DFT results

[r²SCAN+rVV10] Si2Se (space group No. 63): volume = 22.8 Å³ per atom
[r²SCAN+rVV10] C15H12Br2O3 (space group No. 2): mean Bader basin volume (C) = 9.7 Å³, mean Bader basin volume (H) = 6.0 Å³, mean Bader basin volume (O) = 14.8 Å³, mean Bader basin volume (Br) = 36.9 Å³
[HSE06 hybrid DFT] SnSiO4 (space group No. 173): highest zone-centre vibration of the computed cell = 1160 cm⁻¹
[r2SCAN meta-GGA] ZnY2SrO5 (space group No. 44): density = 5.59 g/cm³, energy above competing phases = 63 meV/atom, cohesive energy = 5.98 eV/atom
[r²SCAN + SOC] MgBa2As2 (space group No. 36), electron carriers: Seebeck coefficient at 900 K (doping 1e+18 per cm³) = -579 μV/K, Seebeck coefficient at 900 K (doping 1e+19 per cm³) = -385 μV/K, Seebeck coefficient at 900 K (doping 1e+20 per cm³) = -205 μV/K, Seebeck coefficient at 900 K (doping 1e+21 per cm³) = -93 μV/K
[RPBE] Cu15Sb4BTe20 (space group No. 82), slab: large (remark: −0.92 eV on another face): adsorption energy of NH3 by RPBE = -0.38 eV
[r2SCAN meta-GGA] Co7Sc4Ge6 (100) surface (space group No. 229), Ge-terminated, with Co5Ge4 beneath: work function = 4.84 eV
[r2SCAN meta-GGA] Ru2MgY3 (space group No. 123) (remark: metallic, and in good metals electrons carry most of the heat): bulk over shear modulus = 1.99, longitudinal sound speed = 4.34 km/s, transverse sound speed = 2.38 km/s, mean sound speed = 2.66 km/s, Debye temperature = 280 K, minimum lattice thermal conductivity = 0.63 W/(m K)
[r²SCAN+rVV10 with HSE06 band edges] F-43m BeTe(110) on P21/c Ag2SiS3(001): valence offset (film less substrate) = 0.321 eV, conduction offset (film less substrate) = 0.197 eV
[r2SCAN meta-GGA] Hf2MnRh (space group P4/mmm): unscreened plasma energy of free electrons = 4.39 eV, least unscreened plasma energy over polarisations = 3.78 eV, lowest plasmon = 13.53 eV, sunlight absorbed by an opaque piece = 45 %, daylight through a 10 nm film = 17 %, width of hyperbolic range = 0.00 eV
[r2SCAN meta-GGA] Nb5C4N (space group R-3m), Se substituting for N, 1 in 4: density of states within about 0.4 eV of the Fermi level = 0.357 states/eV per atom
[r2SCAN meta-GGA] Cu2RuO6 (space group P-1): energy of formation = -0.70 eV per atom
[HSE06 hybrid DFT] Zn2FeCr3O8 (space group R-3m): electronic permittivity = 4.47, refractive index = 2.11, birefringence = 0.014, reflectance below the gap = 0.128, electronic polarisability = 18.7 Å³ per formula unit
[r2SCAN meta-GGA] V3CrGaSe8 (space group No. 160): mean on site force constant (Ga) = 143 N/m, mean on site force constant (Cr) = 152 N/m, mean on site force constant (V) = 155 N/m, mean on site force constant (Se) = 129 N/m
[r2SCAN meta-GGA] Ir12MnCr3 (space group No. 123): shear modulus = 210 GPa, Young's modulus = 513 GPa, Poisson ratio = 0.22, density = 18.9 g/cm³, hydrostatic bulk modulus = 310 GPa, universal anisotropy index = 0.30
[r2SCAN meta-GGA] HfZrAl2 (space group P4/mmm): bulk modulus = 113 GPa
[r²SCAN+rVV10] C5H13Cl3N2Zn (space group No. 4): bulk modulus = 15 GPa
[r2SCAN meta-GGA] Zn2Sr3 (space group No. 167): magnetisation = 0.017 T, spin polarisation at Fermi level = -3 %
[r²SCAN+rVV10] C24H20N6O2 (space group No. 2): energy of formation = -0.05 eV per atom
[GGA-PBEsol] CuRh2Zr (space group No. 139): energy of formation = -0.53 eV per atom
[r2SCAN meta-GGA] Mg14NbCu (space group P-6m2): elastic constant (C11) = 73.9 GPa, elastic constant (C12) = 35.5 GPa, elastic constant (C13) = 18.1 GPa, elastic constant (C33) = 107 GPa, elastic constant (C44) = 26.1 GPa
[r2SCAN meta-GGA] Ag4ScHf3 (space group No. 107): lowest optical phonon at the zone centre (negative if imaginary) = 69.34 cm⁻¹
[r²SCAN shifted to the HSE06 gap] V4MnS8 (space group No. 12): calculated onset above band gap = 0.01 eV, onset of direct absorption at 10 per μm = 1.12 eV, direct absorption at 589 nm = 35 per μm, efficiency of an ideal solar cell 0.5 μm thick by direct absorption = 32.8 %
[r²SCAN+rVV10 with HSE06 band edges] KI (100) on top of KHgF3 (100): valence offset (film less substrate) = 0.865 eV, conduction offset (film less substrate) = 3.41 eV
[r2SCAN meta-GGA] Zn2Mg2Ba (space group No. 139): volume = 26.0 Å³ per atom
[MACE-MPA-0 (machine-learned potential)] platinum monoxide (space group No. 84): volume = 12.4 Å³ per atom [measured: PtO (P42/mmc): volume 12.34 Å³/atom (diffraction)]
[r2SCAN meta-GGA] NbZrY2N4 (space group No. 10): permittivity at 633 nm (ε1) = -7.2, permittivity at 633 nm (ε2) = 5.4
[r2SCAN meta-GGA] Ag2YGdSe4 (space group No. 35): energy of formation = -1.42 eV per atom
[r2SCAN meta-GGA] Zr2O (space group No. 58): calculated band gap = 0.00 eV
[r²SCAN+rVV10] Au2TeI6 (space group No. 15): volume = 38.8 Å³ per atom
[r²SCAN+rVV10] Cs2Rb3H5 (space group C2/m): volume = 28.5 Å³ per atom
[r2SCAN meta-GGA] Au2CuTa (space group No. 99): resistivity times mean free path along worst axis = 15.4 ×10⁻¹⁶ Ω m²